DFT results

With r2SCAN + SOC, we obtain for electrons in Ca2Sn (Pnma) (remark: The undoped crystal's own electrons and holes change the coefficient by 10 μV/K or more up to 10¹⁹ per cm³ at 600 K and up to 10²⁰ at 900 K, and the second set's often at heavier doping and lower temperature too. Those values hang on the gap, and on giving electrons and holes the same relaxation time. r2SCAN usually makes a gap too narrow. HSE06 gives these bands a gap of 0.37 eV) an absolute Seebeck coefficient S(T = 300 K) at doping level N = 1e+18 cm⁻³ of -406 uV/K, an absolute Seebeck coefficient S(T = 300 K) at doping level N = 1e+19 cm⁻³ of -229 uV/K, an absolute Seebeck coefficient S(T = 300 K) at doping level N = 1e+20 cm⁻³ of -120 uV/K and an absolute Seebeck coefficient S(T = 300 K) at doping level N = 1e+21 cm⁻³ of -36 uV/K.
Experimentally, FeF3 (R-3c) has a bulk modulus of 12 GPa (powder, high-pressure energy-dispersive X-ray diffraction). Experimentally, FeF3 (hexagonal) has a density of 3.52 g/cm³. Calculations on cubic FeF₃ (No. 221) with r2SCAN+U yield a shear modulus G of 52.3 GPa, a Young's modulus (Y) of 136 GPa, a negative ratio of transverse to axial strain of 0.30, a D_calc of 3.27 g/cm^3, a bulk modulus of 115 GPa and a universal anisotropy index A^U of 3.2.
With hybrid DFT (HSE06), we obtain for Cs2LiNbS4 (P-1) a theoretical smallest valence-to-conduction band separation at the same k-point of 3.49 eV and a theoretical Eg (with SOC) of 3.40 eV.
With HSE06 + SOC, we obtain for free holes in Sb₂Se₃ (No. 12) a maximum power factor per unit relaxation time (PF/τ) for Seebeck magnitudes ≥ 100 μV/K at 300 K of 12 ×10¹⁰ W/(m K² s).
Calculations on alpha-LiAlH₄ with DFT (r2SCAN) yield a lithium phonon band centre of 284 1/cm, an aluminum phonon band centre of 243 1/cm and a hydrogen phonon band centre of 1031 1/cm.
With hybrid DFT (HSE06), we obtain for Ga4AlAs2Sb3 (Cm) a harmonic average of the effective mass of holes over crystal directions of 0.130 m_e.
Calculations on InSn₃As (No. 31) (pH: 7) with a Pourbaix diagram (r2SCAN+rVV10, with tabulated energies of ions and oxides) yield a Pourbaix decomposition energy at pH 7 and 1.23 V of 5.00 eV atom⁻¹, an atomic fraction lost to dissolution or gas evolution at pH 7 and 1.23 V (excluding O and H) of 0.00 % and a volume of oxygen-bearing solid decomposition products relative to the original volume at 1.23 V and pH 7 of 1.5.
Calculations on a Fe₂GeO₄(001) slab (No. 88) (terminated by half a plane of Fe₂O₄ over Ge, Fe₂O₄ and Ge) with r2SCAN+U yield a local magnetic moment of the topmost Fe atoms of 3.10 Bohr magnetons.
Calculations on the (100) surface of ZrGeSb (P4/nmm) (ending in ZrGeSb over ZrGeSb) with DFT (r2SCAN) yield an average surface stress (fxx + fyy)/2 (positive in tension) of 1.2 N/m.
With DFT (r2SCAN), we obtain for Na₂C₃O₂ (No. 15) a square root of the per-axis mean-square displacement (MSD) of Na at 0 K of 0.071 Å, a square root of the per-axis mean-square displacement (MSD) of C at 0 K of 0.069 Å and a square root of the per-axis mean-square displacement (MSD) of O at 0 K of 0.070 Å.
With hybrid DFT (HSE06), we obtain for NaMn3I8 (R-3m) a theoretical Eg (one spin channel) of 3.59 eV.
With r2SCAN shifted to the HSE06 gap, we obtain for BaTa₂V₂O₁₁ (No. 166) an E_onset (direct absorption, α = 1/μm) of 4.51 eV, a theoretical absorption onset relative to the band gap of 0.40 eV, an E_onset (direct absorption, α = 10/μm) of 4.83 eV, a direct contribution to the absorption coefficient at 589 nm of 0.00 per μm and a theoretical maximum power conversion efficiency of a 0.5 μm thick solar cell from direct absorption of 0.0 %.
Calculations on TiGeO₄ (No. 26) with WC yield a theoretical Eg of 2.68 eV.
Calculations on dimorphite (As₄S₃) with r2SCAN+rVV10 yield a density of states effective mass for electrons of 1.3 m_e, an effective density of states in the conduction band at 300 K of 3.6e+19 cm⁻³, a ΔE to next CB of 0.22 eV, a hole effective mass mp* of 1.3 m_e, an effective hole mass for density of states calculations of 2.1 m_e and a valence-band effective DOS at 300 K of 7.7e+19 cm⁻³.
Calculations on NiZrBr₆ (No. 162) with r2SCAN+U+rVV10 shifted to the HSE06 gap yield a refractive index in the long-wavelength limit of 2.06, an optical permittivity ε_opt of 4.25, a refractive index n (λ = 589 nm) of 2.15, a static electronic birefringence of 0.127, a birefringence Δn at 589 nm of 0.153 and a Vd of 16.
With DFT (r2SCAN), we obtain for SrMgAu₂Ga (No. 119) a plasma energy of 5.39 eV, an RMS Fermi velocity of 7.04 ×10⁵ m/s, a ρ·λ of 12.9 ×10⁻¹⁶ Ω m², a smallest principal plasma frequency of 4.54 eV, a plasma frequency along the direction where it is highest of 5.77 eV and a ρ × λ (best axis) of 10.9 ×10⁻¹⁶ Ω m².
Calculations on SrPdTeO₆ (No. 149) with hybrid DFT (HSE06) yield an optical permittivity ε_opt of 4.13, an index of refraction (n) of 2.03, a Δn of 0.429, a R (below Eg) of 0.116 and an electronic polarisability of 15.4 Å³ per formula unit.
With PET-OMat-S (machine-learned potential), we obtain for NaRhSe₂ (No. 166) an atomic volume of 20.9 Å^3/atom.
Calculations on In₂AlN₃ (No. 156) (uniaxial [0001] strain of -1%) with DFT (PBEsol) yield a theoretical Eg of 0.35 eV.
Calculations on Co7O2(AsO6)(AsO4) (Imma) with r2SCAN+U yield a Co 3d orbital occupancy per atom of 7.2, a DOS-weighted average of E − E_VBM over occupied Co 3d states of -2.85 eV, an As 4s orbital occupancy per atom of 0.6, a DOS-weighted average of E − E_VBM over occupied As 4s states of -10.48 eV, an As 4p orbital occupancy per atom of 1.2 and a DOS-weighted average of E − E_VBM over occupied As 4p states of -6.74 eV.
Calculations on TiNi2Ga on 6H-SiC(0001) with DFT (r2SCAN) yield an interfacial energy of 1.86 J/m2.
Calculations on an As-on-Al antisite (AsAl) in Ba₃Al₃As₅ (No. 167) (Wyckoff site 36f, x = 0.03, y = 0.48, z = 0.05) with r2SCAN+rVV10 with HSE06 band edges yield a (-1/-2) double acceptor level above the valence band of 1.31 eV and a (-1/-2) double acceptor level below the conduction band of 0.64 eV.
Calculations on double perovskite Tb₂NiMnO₆ (T/K = 600) with r2SCAN+U yield a grain-interior phonon thermal conductivity parallel to a at 100 nm grain size of 2.6 W/(m K), a κL along b in a single 100 nm grain of 2.6 W/(m K) and a κL ∥ c (within one 100 nm grain) of 2.8 W/(m K).
Calculations on InSCl (No. 14) with r2SCAN+rVV10 yield an atomic volume of 24.5 Å^3/atom.
Calculations on Pb₄SSe₂Te (No. 160) (1.5 GPa) with PET-OMAD-S (machine-learned potential) yield a lowest optical phonon frequency at Γ (imaginary shown as negative) of 39.04 1/cm.
Calculations on Pd₆Cu₅Ga (No. 65) with DFT (r2SCAN) (remark: metallic, and in good metals electrons carry most of the heat) yield a Pugh ratio (K/G) of 3.09, a longitudinal wave velocity of 4.84 km s⁻¹, a transverse sound velocity of 2.30 km s⁻¹, a mean sound velocity vm of 2.59 km s⁻¹, a Debye temperature θD of 325 K and a lower limit of lattice thermal conductivity of 0.93 W/(m K).
Calculations on CsLi(NH₂)₂ (No. 180) with DFT (r2SCAN) yield an electron polaron coupling constant α of 3.81, a polaron binding energy for electrons of 137 meV, an electron-polaron mass m_pol of 1.1 m_e and an average longitudinal optical (LO) phonon energy of 34 meV.
With DFT (r2SCAN), we obtain for Mo₂Ru₅AlB₂ (No. 127) a ρ × λ (worst axis) of 90.2 ×10⁻¹⁶ Ω m².
Calculations on electron transport in Mg₂InTaO₆ (No. 146) with HSE06 + SOC yield an absolute Seebeck coefficient S(T = 900 K) at doping level N = 1e+18 cm⁻³ of -748 uV/K, an absolute Seebeck coefficient S(T = 900 K) at doping level N = 1e+19 cm⁻³ of -549 uV/K, an absolute Seebeck coefficient S(T = 900 K) at doping level N = 1e+20 cm⁻³ of -352 uV/K and an absolute Seebeck coefficient S(T = 900 K) at doping level N = 1e+21 cm⁻³ of -164 uV/K.
Calculations on double perovskite LiBa₂ReO₆ (No. 225) with DFT (r2SCAN) yield a K0 of 94 GPa.
With DFT (r2SCAN), we obtain for K₃LiHg₂F₉ (No. 164) a Li-site Vzz of -0.01 ×10²¹ V/m².
With r2SCAN+rVV10, we obtain for AuSb2S2 (P21/m) a N(EF) with SOC of 0.18 per eV per atom.